## ZnCdTe$_{2}$ (space group No. 156), (11$\bar{2}$0)-oriented surface, 4.4 Å film
PBEsol results
calculated minimum vertical band gap: 2.493 eV

## magnesium bromide (space group No. 58), temperature: 300
Boltzmann equation in PET-MAD, on a structure that the potential relaxed and DFT didn't results
relative coherence contribution to the lattice thermal conductivity at 300 K (BTE, machine-learned potential): 7 %
four-phonon scattering fraction for heat-carrying phonons at 300 K (BTE, MLIP): 13 %
Λ at κ$_{cum}$/κ$_{L}$ = 0.5 (MLP-based phonon BTE, 300 K): 7.9 nm

## VMoN$_{2}$ (space group No. 187), on the lattice of NbVN2
PBEsol results
ab-plane electron-phonon resistivity at 300 K: 10.64 μΩ cm
phonon resistivity ρ$_{ph}$ parallel to c at T = 300 K: 182.6 μΩ cm
electron-phonon mass enhancement parameter λ: 0.280
electron mean free path at 300 K: 8.264 nm

## wurtzite ZnO (space group P63mc)
PBE results
conduction-band effective mass: 0.16 m₀
expt.: electron mass = 0.24 mₑ